When VN2F2 [P4/mmm] is calculated with r²SCAN+rVV10, the magnetic moment per atom is 0.00 μB per atom.
We ran r2SCAN meta-GGA on Ge2O3S [C2] and found that its theoretical E_gap is 3.49 eV.
When MnV2Sb3 [P6_3/mmc, no. 194] is calculated with r2SCAN meta-GGA, the density ρ is 6.85 g/cm^3, the energy above the convex hull of competing phases is 48 meV per atom, the cohesion energy is 3.58 eV/atom and the DOS at the Fermi level is 0.49 per eV per atom.
We ran r2SCAN meta-GGA on Ru3CaB2 [P6/mmm, no. 191] and found that its density ρ is 7.66 g/cm^3, its cohesion energy is 5.85 eV/atom and its DOS at the Fermi level is 0.67 per eV per atom.
We ran HSE06+D3 on Cs2NO2Cl [Pmc2_1, no. 26] and found that its theoretical E_gap is 4.29 eV.
We ran DFT (PBE) on Pt3LuB [Pm-3m, no. 221] and found that its ΔEf is -0.72 eV/atom.
We ran DFT (PBE) on HgLa4ZnSe8 [I-4, no. 82] (-1% biaxial strain in the (001) plane) and found that its directionally averaged hole effective mass (harmonic mean) is 0.760 m0, its energy relative to the unstrained structure is 1.315 meV per atom and its mean in-plane stress σ∥ (positive = tensile) is -0.619 GPa.
When ZnPb2Se2Te [I4/mmm, no. 139] is calculated with PET-MAD-S 1.6 (machine-learned potential) (remark: without LO-TO splitting), the highest Γ-point phonon frequency is 147 cm^-1.
When B19 CdMg is calculated with DFT (PBEsol), the Debye temperature derived from elastic moduli is 243.3 K.
We ran r²SCAN+rVV10 on TiSnPo [P4/nmm] and found that its magnetic moment per atom is 0.00 μB per atom.
When CaGeO3 [R-3, no. 148] is calculated with HSE06 hybrid DFT, the ΔEf is -2.30 eV/atom. Measurements on CaGeO3 (P-1) find a formation enthalpy of -1280 kJ/mol (298 K, thermochemical tables).
We ran HSE06 hybrid DFT on Sn2ThTl2Te5 [C2/m, no. 12] and found that its theoretical direct band gap is 0.98 eV.